| formula | space group | system | theory | result | measured |
|---|---|---|---|---|---|
| Ti2RhIr | #123 | - | DFT (r2SCAN) | average volume per atom 14.8 Å3/atom | - |
| Li3Mn2GeP | #99 | - | DFT (r2SCAN) | degree of spin polarisation of a current flowing in the best direction 0.0 %; largest altermagnetic band splitting 0.00 eV; avg. altermagnetic splitting ΔE_avg 0.000 eV; energy of the lowest non-altermagnetic order relative to the lowest altermagnetic order -7.5 meV per magnetic atom | - |
| La3AsS3 | Cc | - | r²SCAN+rVV10 | density 5.67 g cm⁻³; E_compound − E_competing phases -10 meV/atom; cohesive energy per atom 5.92 eV per atom | - |
| RbNaTiO3 | Cmcm | - | the Bethe-Salpeter equation (on r²SCAN's bands) | S1 exciton binding energy (BSE) 1.800 eV; first bright exciton energy above S1 0.000 meV; energy difference ΔE between the first non-dark singlet state and the lowest singlet state 0.000 meV; first bright exciton's total oscillator strength 0.18 per nm³; first bright exciton's oscillator strength in its most strongly absorbed polarisation 0.5 per nm³; singlet–triplet exchange splitting of the lowest exciton 46.6 meV | - |
| Ba2Ge | #62 | - | DFT (r2SCAN) | density 4.92 g cm⁻³; E_compound − E_competing phases -67 meV/atom; cohesive energy per atom 3.29 eV per atom | - |
| L10 FePd | P4/mmm | - | DFT (r2SCAN) | average volume per atom 13.7 Å3/atom | - |
| Fe7O8 | #71 | - | r²SCAN+U | maximum local magnetic moment 3.97 μB; μ0M 0.44 T; energy advantage of parallel spin alignment over the best alternative arrangement -43 meV per magnetic atom | - |
| Mg5Ir2Pt | #129 | - | DFT (r2SCAN) | E_compound − E_competing phases 21 meV/atom; density of states at the Fermi level 0.26 per eV per atom | - |
| Mg3In2N4 | #164 | - | DD-RSH-CAM with spin-orbit coupling | calculated DD-RSH-CAM minimum direct gap minus fundamental gap 0.00 eV | - |
| Na2As2SeS3 | P1 | - | GLLB-SC | calculated minimum direct gap minus fundamental gap from GLLB-SC 0.00 eV | - |
| CsCrO2 | #122 | - | r²SCAN+U | maximum local magnetic moment 2.40 μB; μ0M 0.48 T; abs(P(EF)) 100 %; energy advantage of parallel spin alignment over the best alternative arrangement 33 meV per magnetic atom | - |
| NaZn2(BO3)Cl2 | #155 | - | hybrid DFT (HSE06) | calculated minimum direct band gap 5.73 eV | - |
| ordered GeTe0.8S0.2 | #160 | - | r²SCAN+D4 | density 5.68 g cm⁻³ | - |
| GaSe, doped with 10^17.5 cm⁻³ Cd, grown at 600 °C with anion share 0 | - | - | r²SCAN | log10 of the hole concentration in cm⁻³ 17.10; acceptor ionization energy 0.124 eV; log10 of the compensating charge concentration in cm⁻³ 15.64; supersaturation of the dopant 0.0703 eV | - |
| Sr2OsN3 | #71 | - | rev-vdW-DF2 | calculated bandgap 0.00 eV | - |
| barium iodate | #147 | - | r²SCAN+rVV10 | magnetic moment 0.00 Bohr magnetons per atom | - |
| CsLiPtSe3 | #11 | - | vdW-DF-cx | magnetic moment 0.00 Bohr magnetons per atom | - |
| YPtP | P-6m2 | - | DFT-PBEsol | superconducting coherence length in the clean limit 870 nm; λep⟨(ħω)²⟩ 160 meV²; London magnetic penetration depth of the defect-free crystal 56 nm; Allen–Dynes logarithmic average frequency 13.3 meV | - |
| NiAs-type baria | - | - | r²SCAN+rVV10 | density 6.30 g cm⁻³; E_compound − E_competing phases 9 meV/atom; cohesive energy per atom 5.36 eV per atom | BaO (Fm-3m): cohesive energy = 233.3 kcal/mol; BaO (cubic, Fm-3m): density = 5.992 g/cm³ (single crystal, 298 K) |
| TiVGe2 | #123 | - | DFT (r2SCAN) | calculated bandgap 0.00 eV | - |
| ordered Ga0.5Al0.5Sb | #115 | - | DFT-PBEsol | wavenumber of the lowest-lying optical phonon at the Brillouin zone centre (negative if imaginary) 56.61 cm-1; mean phonon thermal conductivity κph at a temperature of 300 K 32.62 W/mK; phonon thermal conductivity perpendicular to the c-axis at room temperature 33.52 W/mK; κph ∥ c at room temperature 30.80 W/mK; Tr(κL)/3 at room temperature with zero isotopic mass variance 33.33 W/mK | - |
| CdPdF6 | #148 | - | DFT (r2SCAN) | average volume per atom 13.5 Å3/atom | volume = 13.40 Å³/atom (diffraction) |
| WTeMo2O12 | #8 | -1.5% equibiaxial strain in (001) | HSE06@PBE | calculated bandgap 2.69 eV | - |
| Zr3Al | Pm-3m | - | DFT-PBEsol | a-axis lattice constant 4.329 Å; density 6.153 g cm⁻³; average distance from each atom to its closest neighbor 3.061 Å; shortest Zr–neighbor distance in the first coordination shell 3.061 Å; longest Zr–neighbour distance in the first coordination sphere 3.061 Å | a = 4.392 Å (diffraction), density = 5.971 g/cm³ (X-ray density) |